Calculated properties

crystal, symmetry, system, theory, result, observed
BaPt2Zn3, P6/mmm, -, r2SCAN, density of states at the Fermi level with spin-orbit coupling 0.33 per eV per atom, -
I-42d AgInTe2(110) covered by C2/m As2Te3(001), -, -, r2SCAN+rVV10, work of separation 0.30 J m⁻²; shortest interfacial contact distance 2.87 Å; interfacial dipole energy -0.19 eV, -
FeCo3, I4/mmm, -, r2SCAN, "spectral extent of optical hyperbolicity 0.00 eV; mean ε2 over 800–2500 nm (interband only, no Drude term) 27", -
Ga2TaNbO8, Cmmm, at 6 GPa, HSE06, calculated minimum direct band gap 3.301 eV, -
BaLuHO2, P3_221, -, "a learned potential, harmonic, on a structure that the potential relaxed and DFT didn't", "lowest Γ-point optical phonon frequency from a machine-learned potential (negative if imaginary) 57 cm^-1; ω_max(Γ) (MLIP, no LO-TO splitting) 1309 cm^-1; lowest cell-doubling zone-boundary phonon frequency (MLIP, imaginary modes shown as negative) 39 cm^-1; largest imaginary phonon frequency from a machine-learning potential (given as negative, 0 if none) 0 cm^-1; MLIP maximum phonon frequency 1342 cm^-1; average phonon frequency from a machine-learning interatomic potential 365 cm^-1", -
Na3Sr2US6, C2/m, -, r2SCAN+rVV10, electric field gradient V_zz at Sr 2.82 ×10²¹ V/m²; asymmetry parameter of the electric field gradient at Sr 0.20; unsigned quadrupole coupling constant (QCC) of Sr 20.8 MHz; highest Sr NQR frequency 3.45 MHz, -
HgCd2Se2S, Cmc2_1, "Li substituting for Cd, defect formation energy minimized over growth conditions", r2SCAN+rVV10 with HSE06 band edges, defect formation energy at mid-gap 0.47 eV, -
C2N2Te3, Pnma, +3.6% (100) biaxial strain, HSE06+D3(BJ), calculated bandgap energy 2.4 eV, -
AgAuIn3AsTe4, C2, -, HSE06, calculated minimum direct band gap 0.95 eV, -
La4FeOS6, P6_3mc, -, r2SCAN, effective electron mass in the c direction 2.2 m_e, -
magnesium telluride, P4_2/mnm, uniaxial strain ε = +1% along [100], r2SCAN+SOC, V/N 35 Å3/atom, unstrained MgTe (P63mc): volume = 32.42 Å³/atom (diffraction)
CGa4Cl6O, R3m, at 1 GPa, PET-MAD-S 1.6+D3(BJ) (machine-learned potential), V/N 24 Å3/atom, -